First-principles data

| crystal | symmetry | method | result | lab value |
|---|---|---|---|---|
| As2TeSe6 | C2/m | r²SCAN+rVV10 | vibrational entropy at 50 K 52.2 J/(mol K); vibrational entropy at 100 K 146.7 J/(mol K); vibrational entropy at 200 K 279.9 J/(mol K); vibrational entropy at 298 K 365.4 J/(mol K); vibrational entropy at 600 K 519.3 J/(mol K); vibrational entropy at 1000 K 633.6 J/(mol K) | - |
| SrPd₃O₄ | Pm3̄n | r²SCAN | energy above hull (E_hull) 0.0 meV atom⁻¹; cohesive energy 4.49 eV/atom; total DOS at the Fermi energy 0.14 per eV per atom; band-structure Sommerfeld coefficient γ_band 2.56 mJ/(mol K²); crystal density 7.83 g/cm³ | - |
| TiNb₂C₂ | R3̄m | r²SCAN, harmonic | r2SCAN ratio of the top to the bottom of the first phonon gap (1 if gapless) 1.45; zero-point energy (r2SCAN) 71.0 meV atom⁻¹; S_vib(298 K, r2SCAN) 85.0 J/(mol K) | - |
| KIO₃ | R3c | r²SCAN, harmonic | r2SCAN ratio of the top to the bottom of the first phonon gap (1 if gapless) 1.66; zero-point energy (r2SCAN) 52.5 meV atom⁻¹; S_vib(298 K, r2SCAN) 152.0 J/(mol K) | KIO3 (P1): standard entropy = 152 J/(mol K) (298.15 K, evaluated compilation) |
| PdNiSi₄ | R3̄m | GGA-PBEsol | min. optical phonon freq. at Γ (imag. as negative) 70.08 cm^-1; isotropically averaged linear thermal expansion coefficient (TEC) at room temperature 9.024 ppm/°C; Grüneisen γ(300 K) 1.577; heat capacity at room temperature under constant pressure 135.48 J/(mol K); S at 298.15 K 158.82 J/(mol K) | - |
| Ca₂Pd₃As | R3̄m | r²SCAN | energy above hull (E_hull) 74 meV atom⁻¹; cohesive energy 4.04 eV/atom; total DOS at the Fermi energy 0.40 per eV per atom; band-structure Sommerfeld coefficient γ_band 5.64 mJ/(mol K²); crystal density 6.99 g/cm³ | - |
| MgSnBi₂ | I4̄2d | r²SCAN+rVV10 | vibrational entropy at 50 K 46.0 J/(mol K); vibrational entropy at 100 K 88.8 J/(mol K); vibrational entropy at 200 K 147.6 J/(mol K); vibrational entropy at 298 K 185.2 J/(mol K); vibrational entropy at 600 K 253.6 J/(mol K); vibrational entropy at 1000 K 304.0 J/(mol K) | - |
| BaSn₄(PO₄)₆ | R3̄ | r²SCAN | molar heat capacity at constant volume at 50 K 94 J/(mol K); molar heat capacity at constant volume at 100 K 238 J/(mol K); molar heat capacity at constant volume at 200 K 441 J/(mol K); molar heat capacity at constant volume at 298 K 567 J/(mol K); molar heat capacity at constant volume at 600 K 752 J/(mol K); molar heat capacity at constant volume at 1000 K 822 J/(mol K) | - |
| AgVOF₄ | P2₁/c | r²SCAN | molar heat capacity at constant volume at 50 K 43.4 J/(mol K); molar heat capacity at constant volume at 100 K 79.8 J/(mol K); molar heat capacity at constant volume at 200 K 121.1 J/(mol K); molar heat capacity at constant volume at 298 K 141.4 J/(mol K); molar heat capacity at constant volume at 600 K 163.8 J/(mol K); molar heat capacity at constant volume at 1000 K 170.1 J/(mol K) | - |
| Sr₅Al₂Bi | I4/mcm | r²SCAN | energy above hull (E_hull) 26 meV atom⁻¹; cohesive energy 2.78 eV/atom; total DOS at the Fermi energy 0.41 per eV per atom; band-structure Sommerfeld coefficient γ_band 7.68 mJ/(mol K²); crystal density 3.89 g/cm³; formation enthalpy with spin-orbit coupling -0.464 eV/atom | - |
| C₆H₆NO₈PrS | P1̄ | r²SCAN+rVV10 | vibrational entropy at 50 K 21 J/(mol K); vibrational entropy at 100 K 76 J/(mol K); vibrational entropy at 200 K 184 J/(mol K); vibrational entropy at 298 K 278 J/(mol K); vibrational entropy at 600 K 515 J/(mol K); vibrational entropy at 1000 K 741 J/(mol K) | - |
| Er₅Pd₂In₄ | Pbam | r²SCAN | energy above hull (E_hull) 0.0 meV atom⁻¹; total DOS at the Fermi energy 0.56 per eV per atom; band-structure Sommerfeld coefficient γ_band 14.4 mJ/(mol K²); crystal density 9.68 g/cm³ | - |